Simulation summary

We ran r2SCAN meta-GGA on the (110) surface plane of orthorhombic ordered TlTe0.5S1.5 (Pnma) (remark: perhaps lowered by a distortion) and found that its surface energy is 0.15 J/m2.
We ran r2SCAN meta-GGA on tetragonal Y2Ir5InB2 (P4/mbm) and found that its absorption of a small sphere in water (400 to 700 nm) is 13 μm²/μm³ and its absorption of a small sphere in water (700 to 1350 nm) is 4.4 μm²/μm³.
When chalcopyrite ZnSnAs2 (I-42d) is calculated with r2SCAN+rVV10, the volume is 25.0 Å³/atom. Measurements on it find a volume of 25.04 Å³/atom (diffraction).
When Al migration by the interstitial mechanism in Ge (Fd-3m) (diamond-cubic, charge +1) is calculated with HSE06 hybrid DFT, the migration barrier (in all three dimensions) is 1.19 eV.
When tetragonal Ti2MnAu (P4/mmm) is calculated with r2SCAN meta-GGA, the plasma frequency is 4.01 eV, the rms Fermi velocity is 4.16 ×10⁵ m/s, the resistivity times mean free path is 13.8 ×10⁻¹⁶ Ω m², the lowest plasma frequency is 2.29 eV, the highest plasma frequency is 4.64 eV and the resistivity times mean free path along best axis is 10.8 ×10⁻¹⁶ Ω m².
When monoclinic Pb4CdTe3Se2 (C2/m) is calculated with PET-MAD-S 1.6 (machine-learned potential) (remark: doubtful: the cell and its end members may not have kept one structure), the energy of mixing from Pb4CdTe5 and Pb4CdSe5 in the I4/m structure is 15.99 meV/atom.
When F on O's site next to N on O's site in monoclinic ZrO2 (P21/c) is calculated with r2SCAN meta-GGA (remark: F_O–N_O(+5) may not be converged), the transition level above valence band (+5/+3) is 0.52 eV.
We ran r2SCAN meta-GGA on cubic Fe2ZrAl (Fm-3m) and found that its states at the Fermi level per eV per atom of its element (Fe 3d) is 1.46, its states at the Fermi level per eV per atom of its element (Zr 4d) is 0.51 and its states at the Fermi level per eV per atom of its element (Al 3p) is 0.19.
When rhombohedral Ca2BN2Br (R-3m) is calculated with r2SCAN meta-GGA, the energy above hull is 0.0 meV/atom, the cohesive energy is 5.19 eV/atom and the density is 2.97 g/cm³.
When tetragonal V4C (I41/amd) is calculated with r2SCAN meta-GGA, the states at the Fermi level is 0.51 per eV per atom.
When monoclinic Cs4Li4Cu2Ga2Se5S3 (C2) is calculated with r2SCAN meta-GGA, the volume is 25.0 Å³/atom.
When tetragonal Sr2Pt4Sn3Ge (P-4m2) is calculated with r2SCAN meta-GGA, the absorption of a small sphere in water (400 to 700 nm) is 31 μm²/μm³ and the absorption of a small sphere in water (700 to 1350 nm) is 4.6 μm²/μm³.